Simulation summary

With r2SCAN, we obtain for Li₃In₂Se₄F in Cm an average volume per atom of 23.4 Å^3/atom.
With r2SCAN, we obtain for ordered Cd₀.₅Zn₀.₅S₀.₇₅Se₀.₂₅ in Cmm2 (+2.4% uniaxial strain parallel to [010]) an average volume per atom of 23.3 Å^3/atom.
Calculations on CsRb2TlCl4 in I4/mmm with r2SCAN yield an average volume per atom of 37.2 Å^3/atom.
With r2SCAN, we obtain for Ta₅Co₄Mo in P4/mmm an average volume per atom of 14.5 Å^3/atom.
With PBEsol, we obtain for ZrZn₃ in Pm-3m an average volume per atom of 16.0 Å^3/atom.
Calculations on SnGeSi2 in I-42d with r2SCAN yield an average volume per atom of 24.1 Å^3/atom.
Calculations on MoCo3Si4 in R3 with r2SCAN yield an average volume per atom of 11.8 Å^3/atom.
Calculations on KTlCdF₆ in P312 with r2SCAN yield an average volume per atom of 18.3 Å^3/atom.
With r2SCAN, we obtain for Na₂PdC₂ in P-3m1 an average volume per atom of 17.9 Å^3/atom.
With r2SCAN+rVV10, we obtain for InIBr in C2 an average volume per atom of 39.8 Å^3/atom.
With r2SCAN, we obtain for Ba₂SrCu₃O₆ in P4/mmm an average volume per atom of 15.3 Å^3/atom.
Calculations on rhombohedral double perovskite Ba₂BiTaO₆ (+1% (10-10) biaxial strain) with PET-OMat-S (machine-learned potential) yield an average volume per atom of 16.3 Å^3/atom.
Calculations on Ti₅CO₂N₂ in C2/m with r2SCAN yield an average volume per atom of 9.7 Å^3/atom.
Calculations on CaMgCdCl₆ in P-31c with r2SCAN+rVV10 yield an average volume per atom of 24.2 Å^3/atom.
Calculations on Ba3LuSb3 in C2/c with r2SCAN+rVV10 yield an average volume per atom of 37.9 Å^3/atom.
With r2SCAN+rVV10, we obtain for C₄H₅N₂O₃P in P2₁/c an average volume per atom of 10.2 Å^3/atom. In experiments on it, the volume is 10.90 Å³/atom (293 K, diffraction).
Calculations on ordered In₀.₁₂₅Ga₀.₈₇₅Se₀.₈₇₅S₀.₁₂₅ in P3m1 (at 6 GPa) with rev-vdW-DF2 yield an average volume per atom of 22.0 Å^3/atom.
Calculations on YPdZn₄ in F-43m with r2SCAN yield an average volume per atom of 16.1 Å^3/atom.
With MACE-MPA-0 (machine-learned potential), we obtain for V₂Ag₃ in I4/mmm an average volume per atom of 16.2 Å^3/atom.
With r2SCAN, we obtain for protactinium dicarbide (PaC₂) in I4/mmm an average volume per atom of 13.3 Å^3/atom.
With r2SCAN, we obtain for BaGa₂AlSi in Imm2 an average volume per atom of 22.0 Å^3/atom.
Calculations on Ce₈TiS₁₇ in C2/m with r2SCAN yield an average volume per atom of 23.0 Å^3/atom.
Calculations on PdIn₂F₅ in P4/mmm (+2% (001) biaxial strain) with PET-OMat-S (machine-learned potential) yield an average volume per atom of 20.7 Å^3/atom.
With OFR2, we obtain for Cd₂Zn₄Se₃Te₃ in P3m1 an average volume per atom of 26.9 Å^3/atom.
With SevenNet-l3i5+D3(BJ) (machine-learned potential), we obtain for ordered Hf₀.₇₅Zr₀.₂₅S₂ in R-3m (+3.6% uniaxial strain parallel to [1-100]) an average volume per atom of 22.6 Å^3/atom.
Calculations on ordered In₀.₂₅Ga₀.₇₅P₀.₂₅Sb₀.₂₅As₀.₅ in Pmm2 with PBEsol yield an average volume per atom of 24.7 Å^3/atom.
With r2SCAN+U, we obtain for the random-alloy phase of GdTi₀.₇₅Sc₀.₂₅O₃ in Pnma an average volume per atom of 12.0 Å^3/atom.
Calculations on YPdGa in Pnma with PBEsol yield an average volume per atom of 19.1 Å^3/atom.
Calculations on Sr₂Pt₂InSi in P4mm with HSEsol+SOC yield an average volume per atom of 24.7 Å^3/atom.
Calculations on nickel cyanamide (NiCN₂) in R-3m (-3% (0001) biaxial strain) with r2SCAN+rVV10 yield an average volume per atom of 9.3 Å^3/atom. Experimentally, unstrained NiCN2 (P63/mmc) has a volume of 9.98 Å³/atom (293 K, diffraction).
With OFR2, we obtain for Ti₃V₂Os₃ in R-3m an average volume per atom of 14.2 Å^3/atom.
Calculations on L12 MnPt₃ in Pm-3m with PBEsol yield an average volume per atom of 14.5 Å^3/atom. As measured, MnPt3 (Pm-3m) has a volume of 14.80 Å³/atom (diffraction).